DFT results

GaAl3As4 (space group P-43m), Si on Ga's site, in the growth that favours it most | r²SCAN with HSE06 band edges | formation energy E_f of the defect with charge +1 for a Fermi level at the top of the valence band: -0.63 eV | formation energy E_f of the defect with charge 0 for a Fermi level at the top of the valence band: 1.25 eV | formation energy E_f of the defect with charge -1 for a Fermi level at the top of the valence band: 3.49 eV
InAl2GaN2Sb2 (space group Pm, No. 6) | PET-OMAD-S (machine-learned potential) | formation enthalpy: -0.25 eV atom⁻¹
YPdPtAu (space group Pmmm, No. 47) | DFT-r2SCAN (remark: metallic, and in good metals electrons carry most of the heat) | B/G: 2.83 | longitudinal speed of sound: 4.03 km/s | transverse acoustic velocity: 1.98 km/s | average acoustic velocity: 2.22 km/s | Debye temperature: 253 K | minimum lattice contribution to the thermal conductivity: 0.65 W/m·K
Ga2AlBN4 (space group P-42m, No. 111) | DD-r²SCANH | computed band gap: 4.75 eV
Fe2PdPt (space group P4/mmm, No. 123) | DFT-r2SCAN | single-crystal elastic constant C11: 260 GPa | single-crystal elastic constant C12: 181 GPa | single-crystal elastic constant C13: 153 GPa | single-crystal elastic constant C33: 295 GPa | single-crystal elastic constant C44: 99.7 GPa | single-crystal elastic constant C66: 130 GPa
(110)-oriented Au8Sn surface (space group I4/mmm, No. 139), 12.5 Å slab | DFT-r2SCAN | density of electronic states g(E) within roughly 0.2 eV on either side of the Fermi level: 0.328 states/eV per atom
ZnNiAl4O8 (space group R3m, No. 160) | r²SCAN+U shifted to the HSE06 gap | direct optical absorption onset E_onset at 10 μm⁻¹: 6.23 eV | optical absorption coefficient for vertical transitions at a wavelength of 589 nm: 0.00 per μm | photovoltaic efficiency limit of a 0.5 μm film from direct optical transitions: 0.0 %
wurtzite GaN, (In_{Ga} + C_{Ga}) complex | DFT-r2SCAN | (2+/+) thermodynamic transition level above the valence band edge: -0.01 eV | (+/0) thermodynamic transition level above the valence band edge: 2.29 eV
Mg2ZrO4 (space group C2/m, No. 12), holes | HSE06 with spin–orbit coupling | S at carrier concentration 1e+18 cm⁻³ and T = 300 K: 568 μV/K | S at carrier concentration 1e+19 cm⁻³ and T = 300 K: 371 μV/K | S at carrier concentration 1e+20 cm⁻³ and T = 300 K: 189 μV/K | S at carrier concentration 1e+21 cm⁻³ and T = 300 K: 95 μV/K
Mg4PdIn3 (space group P4/mmm, No. 123) | DFT-r2SCAN | reflectance (λ = 450 nm): 76 % | reflectance (λ = 550 nm): 82 % | reflectance (λ = 633 nm): 81 % | reflectance (λ = 650 nm): 83 %
La3InO3 (space group C2/m, No. 12) | DFT-HSE06 | computed band-gap energy (incl. SOC): 0.00 eV
tetragonal BaTiO3 (space group P4mm), Ru on Ba's site | DD-RSH-CAM (remark: further charges may be stable; By its imaginary polar vibration the perfect crystal would distort at 0 K, and these numbers are for the undistorted form) | ZPL position for hole capture by a center of charge 0: 2.80 eV | Franck–Condon shift for hole capture at charge 0: 1.00 eV | average phonon energy ⟨ħω⟩ for hole trapping at a defect of charge 0: 67 meV | lower bound to the Huang-Rhys S factor for hole capture at a centre in charge state 0: 14.8 | ΔE_b (classical, nonradiative hole capture, q = 0): 0.81 eV | luminescence band maximum for radiative capture of a hole by the defect with charge 0: 1.80 eV
ZrMn6Ge6 (space group P6/mmm, No. 191) | DFT-r2SCAN | maximum spin moment within an atomic sphere: 2.44 Bohr magnetons | energy of the lowest competing magnetic order relative to the lowest altermagnetic order: -204 meV per magnetic atom; vs lab value: ordered moment = 2.06 μB (for Mn, 300 K, neutron powder diffraction)
CoFe2Ni9 (space group P4/mmm, No. 123), in the unit cell of CoPd2Ni9 | DFT-PBEsol | density of electronic states g(E) within roughly 0.4 eV on either side of the Fermi level: 1.133 states/eV per atom | spin polarisation of the electronic states near the Fermi level: -68.55 % | highest spin magnetic moment among all atomic sites: 2.872 Bohr magnetons
GaSe (space group P-6m2) | DFT-HSE06 | computed direct gap E_g^dir: 1.60 eV; vs lab value: smallest direct gap = 2.02 eV (2H epsilon layered hexagonal, 300 K, optical absorption)
Ca4SnTe5 (space group P4/nmm, No. 129) | r²SCAN+rVV10 | mean atomic volume: 32.0 Å3/atom
Nd2Ni7P4 (space group Pmn2_1, No. 31) | DFT-r2SCAN | real relative permittivity (n² − k²) at 633 nm: -0.42 | ε″(633 nm): 15
BaYAgSe2S (space group Cmcm) | r²SCAN+rVV10 | formation enthalpy: -1.87 eV atom⁻¹
KCeP4O12 (space group P2_1/c, No. 14) | r²SCAN+U shifted to the HSE06 gap | refractive index n (λ → ∞): 1.55 | electronic part of the relative permittivity (ε_el): 2.41 | n(589 nm): 1.56 | long-wavelength refractive-index anisotropy: 0.029 | birefringence Δn at 589 nm: 0.030 | Abbe's number: 96
SnSi3GeO9 (space group C2) | DFT-PBEsol | formation enthalpy: -2.34 eV atom⁻¹
Y6SnP2S3 (space group C2/m, No. 12) | DFT-r2SCAN | interband part of Im ε(ω) at a photon energy of 0.5 eV: 23 | interband part of Im ε(ω) at a photon energy of 0.75 eV: 11 | interband part of Im ε(ω) at a photon energy of 1 eV: 6.2 | interband part of Im ε(ω) at a photon energy of 1.25 eV: 5.0 | interband part of Im ε(ω) at a photon energy of 1.5 eV: 5.9 | interband part of Im ε(ω) at a photon energy of 2 eV: 6.6
CaTaRu2 (space group P4/mmm, No. 123) | DFT-r2SCAN | shortest Ta–Ru distance: 2.68 Å | shortest Ca–Ru distance: 3.01 Å
MgZn7O8 (space group Cm, No. 8), O_{i} center | r²SCAN with HSE06 band edges (remark: further charges may be stable) | ZPL energy for electron capture by the +1 charge state: 2.02 eV | relaxation energy for electron capture in charge state +1: 0.62 eV | ⟨ħω⟩ (e⁻ capture, initial q = +1): 94 meV | lower-bound estimate of the Huang–Rhys parameter S for electron trapping in charge state +1: 6.6 | classical ΔE_b for nonradiative electron capture at charge +1: 0.79 eV | emission peak energy for radiative electron capture in charge state +1: 1.40 eV
SmIr2Si2 (space group P4/nmm, No. 129) | DFT-r2SCAN | mean atomic volume: 16.9 Å3/atom